Calculated properties

Experimentally, Se (P21/c) at ambient pressure has a volume of 30.13 Å³/atom (diffraction).
Task: estimate the vdW-DF3-opt1 result for rhombohedral Se (elemental selenium) (R-3m, rhombohedral) (P = 4 GPa).
Answer: volume per atom 22 Å3/atom

Task: estimate the r2SCAN+U result for orthorhombic Ca<sub>4</sub>MnTiO<sub>8</sub> (Cmmm, orthorhombic).
Answer: volume per atom 12 Å3/atom

Task: estimate the PET-OMAD-S+D3(BJ) (machine-learned potential) result for tetragonal In<sub>5</sub>P<sub>2</sub>AsSb<sub>2</sub> (I-4m2, tetragonal).
Answer: volume per atom 28 Å3/atom

Q: What does r2SCAN meta-GGA give for rhombohedral MgGa<sub>2</sub>SiN<sub>4</sub> (R-3, rhombohedral)?
A: The volume per atom is 16 Å3/atom.